Simulation summary

According to WC, CaGeSeO6 (P312) has a computed energy band gap of 2.91 eV. At the DFT (r2SCAN) level, LiH3As2O7 (C2/m) shows an average on-site force constant of Li of 60 N/m, an average on-site force constant of H of 239 N/m, an average on-site force constant of As of 708 N/m and an average on-site force constant of O of 351 N/m. At the DFT (r2SCAN) level, Li2PHSe4 (Pmn21) shows an E above hull of 65 meV atom⁻¹, a cohesive energy (E_coh) of 2.96 eV atom⁻¹ and a volumetric mass density of 3.17 g/cm3. According to DFT-PBEsol, ZrSi2C3 (Imm2) (remark: without LO-TO splitting) has a top zone-centre optical mode of 789 cm-1. At the DFT (r2SCAN) level, Zr2TiSnO8 (P2) (remark: signs depend on the cell's orientation) shows an e14 of 0.84 C/m2, an e16 of -1.09 C/m2, an e21 of -0.42 C/m2, an e22 of -0.73 C/m2, an e23 of -0.46 C/m2 and an e25 of 0.51 C/m2. At the DFT (r2SCAN) level, PdAg6Zn10 (P-31m) shows a real relative permittivity (n² − k²) at 633 nm of -17 and an Im(ε) at 633 nm of 16. According to DFT (r2SCAN), amorphous Ta0.89Al0.11O2.39 (remark: a learned potential made the glass) has a low-frequency dielectric constant of 16.949. At the vdW-DF-cx level, fcc Co shows a bulk modulus K of 232 GPa. In experiments on it, the bulk modulus is 182 GPa (300 K). At the HSE12s level, the FeNiZn2 (110) surface (P4/mmm) (7.4 Å thick) shows an electronic density of states near the Fermi level (within about 0.2 eV) of 0.345 states/eV per atom, a near-EF spin polarization of -21.39 % and a largest atomic spin magnetic moment of 3.291 Bohr magnetons. According to DFT (r2SCAN), LiInSi2O6 (C2/c) has a modulus of elasticity in shear of 62.1 GPa, an E of 157 GPa, a negative ratio of transverse to axial strain of 0.27, a volumetric mass density of 4.03 g/cm3, a bulk modulus B of 109 GPa and a universal anisotropy index A^U of 0.65. At the r2SCAN, at 300 K with vibrations level, GaSiO3 (P-31m) shows a r2SCAN volume at 300 K including vibrational effects of 11.52 Å³/atom. According to MACE-MPA-0 (machine-learned potential), Nb3W (Pm-3n) has a V/N of 17.9 Å³/atom. At the DFT (r2SCAN) level, a neutral Ir vacancy in CaInIrO6 (P-31c) (Ir-rich) shows a formation energy of 4.92 eV. At the hybrid DFT (HSE06) level, Ca3V2O8 (C2/m) shows a computed energy band gap of 5.17 eV. As measured, Ca3V2O8 (R3c) has an optical gap of 3.5 eV (fundamental absorption boundary, optical absorption). At the DFT (r2SCAN) level, FeCoP2 (Pmn21) shows an unscreened Drude plasma energy of 3.13 eV, a lowest principal unscreened plasma frequency of 2.42 eV, a lowest bulk plasmon energy of 22.56 eV, an interband absorption edge of 0.35 eV, a solar absorptivity of the opaque material of 53 % and a luminous transmittance of a 10 nm thick film of 23 %. At the r2SCAN+rVV10 level, a Fm-3m ScSb(100)/Fm-3m MnS(100) stack shows a shortest film–substrate distance of 2.73 angstrom and a potential step due to the interface dipole of 0.30 eV.